Calculated properties

According to HSE06, monoclinic Ba2CuMgFe2F14 (C2/c, No. 15) has a maximum magnitude of the atomic-sphere moment μ(Fe) of 4.10 Bohr magnetons, a maximum magnitude of the atomic-sphere moment μ(Cu) of 0.82 Bohr magnetons and a maximum magnitude of the atomic-sphere moment μ(F) of 0.10 Bohr magnetons.
As measured, AgCuVO4 (Pnma) has an ordered moment of 0.13 μB (for Cu, 0.13 K, neutron powder diffraction). At the HSE06 level, tetragonal AgCuVO4 (I-4, No. 82) shows a maximum magnitude of the atomic-sphere moment μ(Cu) of 0.73 Bohr magnetons.
At the HSE06 level, rhombohedral La7TcCl12 (R-3, No. 148) shows a maximum magnitude of the atomic-sphere moment μ(Tc) of 0.24 Bohr magnetons and a maximum magnitude of the atomic-sphere moment μ(La) of 0.17 Bohr magnetons.
At the HSE06 level, monoclinic Sr5Bi2 (C2/c, No. 15) shows a maximum magnitude of the atomic-sphere moment μ(Sr) of 0.10 Bohr magnetons.
According to HSE06, La3Mn2Sb3O14 (R-3m) has a maximum magnitude of the atomic-sphere moment μ(Mn) of 4.29 Bohr magnetons.
According to HSE06, cubic Cs4Ca3InCl12 (Im-3m, No. 229) has a maximum magnitude of the atomic-sphere moment μ(In) of 0.33 Bohr magnetons.
At the HSE06 level, triclinic Rb6RhF12 (P-1, No. 2) shows a maximum magnitude of the atomic-sphere moment μ(Rh) of 0.61 Bohr magnetons and a maximum magnitude of the atomic-sphere moment μ(F) of 0.48 Bohr magnetons.
According to HSE06, Ba6RhS2Br3 (C2/m) has a maximum magnitude of the atomic-sphere moment μ(Rh) of 0.12 Bohr magnetons.